Crystal; Symmetry; System; Method; Remark; Result; lab value
LaCu2Au; Cmcm; -; r²SCAN; -; "bare Drude plasma energy 4.26 eV; smallest principal Drude plasma energy ħω_p 3.38 eV; lowest plasmon excitation energy 11.88 eV; −Re(ε)/Im(ε) at a wavelength of 633 nm 0.42; solar-weighted absorptance of an optically thick sample 37 %; luminous transmittance T_lum for a 10 nm thin film 33 %"; -
FeIrPt6; No. 139; -; rMS-RPBEl; -; "DOS near EF (about ±0.2 eV) 0.773 states/eV per atom; spin polarisation of the electronic states near the Fermi level 8.52 %; maximum site-projected spin moment 3.428 μ_B"; -
LaYGaZn; F-43m; on the lattice of LaYGaAl; LDA; -; "DOS near EF (about ±0.2 eV) 0.894 states/eV per atom; average Fermi velocity 2.607 10⁵ m/s"; -
Hf3CuBi; No. 12; -; r²SCAN; -; "avg. Bader charge (Hf) 1.01 e; avg. Bader charge (Cu) -1.58 e; avg. Bader charge (Bi) -1.45 e"; -
dipotassium ditelluride; No. 55; -; r²SCAN; -; V/N 36.1 Å³ per atom; KTe (P63/mmc): volume = 42.70 Å³/atom (diffraction)
TaCoAs; P-62m; -; r²SCAN; -; calculated electronic band gap 0.00 eV; -
Ba2CaOsO6; No. 225; -; r²SCAN; -; density of states at the Fermi level 0.52 per eV per atom; -
Li3PaS4; No. 13; -; r²SCAN; -; "distance to the convex hull 0.0 meV/atom; cohesive energy Ec 4.56 eV atom⁻¹; density ρ 4.06 g/cm^3; formation energy per atom including spin-orbit coupling -1.703 eV atom⁻¹"; -
PbCdSn2S4; No. 10; -; MACE-MPA-0 (machine-learned potential); without LO-TO splitting; highest phonon wavenumber at q = 0 (without LO–TO splitting) 244 cm⁻¹; -
lithium orthotellurate; No. 148; -; r²SCAN; -; "distance to the convex hull 0.0 meV/atom; cohesive energy Ec 4.17 eV atom⁻¹; density ρ 3.52 g/cm^3; formation energy per atom including spin-orbit coupling -1.956 eV atom⁻¹"; -
Ta2N3F; P-1; -; the RPA on the rivals' mixture (on r2SCAN's orbitals); -; energy above the mixture of competing phases (RPA) 23 meV/atom; -
La2Ir4SnSi3; P-4m2; -; r²SCAN; -; "elastic tensor component C11 240 GPa; elastic tensor component C12 130 GPa; elastic tensor component C13 130 GPa; elastic tensor component C33 256 GPa; elastic tensor component C44 75.5 GPa; elastic tensor component C66 74.1 GPa"; -
CrPb2; No. 139; -; r²SCAN; not the ground state; minimum optical phonon frequency ω_min at the Γ point (imaginary modes negative) 46.29 cm⁻¹; -
CdCN2; I-42d; -; PET-OMat-S (machine-learned potential); -; minimum optical phonon frequency ω_min at the Γ point (imaginary modes negative) 13.31 cm⁻¹; -
Ni(NH3)4(SCN)2; C2/m; -; r2SCAN+rVV10 shifted to the HSE06 gap; -; "refractive index n (λ → ∞) 1.71; electronic dielectric constant 2.94; index of refraction at 589 nm 1.74; static electronic birefringence 0.377; Δn(589 nm) 0.408; Vd 35"; -
SrPd2CuGa4; No. 166; -; r²SCAN; -; "bare Drude plasma energy 5.89 eV; smallest principal Drude plasma energy ħω_p 3.15 eV; lowest plasmon excitation energy 13.27 eV; −Re(ε)/Im(ε) at a wavelength of 633 nm 0.47; solar-weighted absorptance of an optically thick sample 34 %; luminous transmittance T_lum for a 10 nm thin film 33 %"; -